| Crystal | Symmetry | Case | Functional | Remark | Result | experiment |
|---|---|---|---|---|---|---|
| LaMgAgZn | F-43m, #216 | - | DFT-r2SCAN | - | net magnetization 0.00 μB per atom | - |
| K2AuBi | Cmcm, #63 | - | DFT-r2SCAN | - | crystallographic density D_x 5.67 g/cm3; energy above the convex hull of competing phases -29 meV atom⁻¹; atomisation energy per atom 2.38 eV atom⁻¹ | - |
| Sc3CoAl3Ge2 | P-62m, #189 | - | PBEsol with the coupling to phonons | - | Sommerfeld coefficient 8.06 mJ/(mol K²) | - |
| Zr3O | R-3c | - | r2SCAN+rVV10 | - | crystallographic density D_x 6.74 g/cm3; energy above the convex hull of competing phases -14 meV atom⁻¹; atomisation energy per atom 6.75 eV atom⁻¹; density of states at the Fermi level 0.34 per eV per atom | - |
| tetragonal bismuth(III) oxychloride | - | - | r2SCAN+rVV10, averaged at 300 K | - | avg. m_h* 1.11 m_e | - |
| TiGeO4 | Pnc2, #30 | - | DFT-r2SCAN | - | crystallographic density D_x 5.26 g/cm3; energy above the convex hull of competing phases 34 meV atom⁻¹; atomisation energy per atom 5.83 eV atom⁻¹ | - |
| MnB2O4 | C2221, #20 | - | r2SCAN+U | - | theoretical VBM–CBM gap 4.67 eV | - |
| ThSn | Fm-3m, #225 | - | r2SCAN+rVV10 | - | energy above the convex hull of competing phases 45 meV atom⁻¹; density of states at the Fermi level 0.28 per eV per atom | - |
| BaIrP | P4/nmm, #129 | - | DFT-r2SCAN | - | crystallographic density D_x 7.42 g/cm3; atomisation energy per atom 5.11 eV atom⁻¹; density of states at the Fermi level 0.302 per eV per atom | - |
| Au2CdBi | P-6m2 | - | DFT-r2SCAN | - | theoretical VBM–CBM gap 0.00 eV | - |
| thortveitite-type cadmium diarsenate | - | - | G0W0 with spin-orbit coupling | - | theoretical VBM–CBM gap 4.43 eV | - |
| Pd2Ga | Pnma | - | DFT-r2SCAN | - | V/N 14.6 Å3/atom | volume 14.54 Å³/atom (diffraction) |
| K3Au3Sb2 | R-3m, #166 | - | HSEsol | - | theoretical direct gap E_g^dir 1.48 eV; theoretical band gap with SOC 1.17 eV; crystallographic density D_x 6.62 g/cm3; energy above the convex hull of competing phases -34 meV atom⁻¹ | - |
| ScGeTe | P4/nmm | - | DFT-r2SCAN | - | net magnetization 0.00 μB per atom | - |
| FeO(SO4) | P4/n | - | DFT-r2SCAN | the magnetic order is undecided | max. atomic moment 2.85 μ_B; spontaneous magnetization 0.61 T; Fermi-level spin polarization magnitude 100 %; energy advantage of parallel spin alignment over the best alternative arrangement -4 meV per magnetic atom | - |
| SnPBr | P3m1, #156 | - | r2SCAN+rVV10 with independent particles and r2SCAN+rVV10's gap | - | independent-particle electronic dielectric constant 7.26; difference in optical absorption threshold between polarizations 0.53 eV | - |
| AgBiS2 | R-3m | - | WC | - | theoretical minimum direct band gap 1.082 eV | - |
| fluorite cadmium difluoride | Fm-3m, #225 | uniaxial strain ∥ [001]: -3% | DFT-PBEsol | - | crystallographic density D_x 6.513 g/cm3; avg. NN distance r_NN 2.319 Å; shortest F nearest-neighbour distance 2.319 Å; maximum first-shell F–neighbour separation r_max 2.319 Å; avg. transverse strain ε_T 0.871 % | unstrained CdF2 (Fm-3m): density 6.34 g/cm³ (single crystal) |
| K2CuBi | Cmcm, #63 | - | DFT-HSE06 | - | theoretical VBM–CBM gap 1.39 eV | - |
| HgZn2Te3 | I-4m2, #119 | - | Stillinger-Weber (force field) | - | bulk modulus B_0 48 GPa | - |
| Sr2ScPd7P3 | I-4m2, #119 | - | DFT-r2SCAN | - | crystallographic density D_x 7.56 g/cm3; energy above the convex hull of competing phases 15 meV atom⁻¹; atomisation energy per atom 4.53 eV atom⁻¹; density of states at the Fermi level 0.35 per eV per atom | - |
| NaCa4(BO3)3 | P1, #1 | - | DFT-r2SCAN | - | E_form -2.99 eV atom⁻¹ | - |
| sodium metaborate (NaBO2) | P21/c, #14 | - | DFT-PBEsol | - | V/N 11.2 Å3/atom | NaBO2 (R-3c): volume 11.08 Å³/atom (diffraction) |
| YInTe | P4/nmm, #129 | - | r2SCAN+rVV10 | - | width of the transparency window above the lowest plasmon 0.00 eV; width of the spectral range with hyperbolic behavior 0.14 eV; chroma in the L*a*b* color space 10; L* colour parameter 67; a* value -2; CIE 1976 colour parameter b* -10 | - |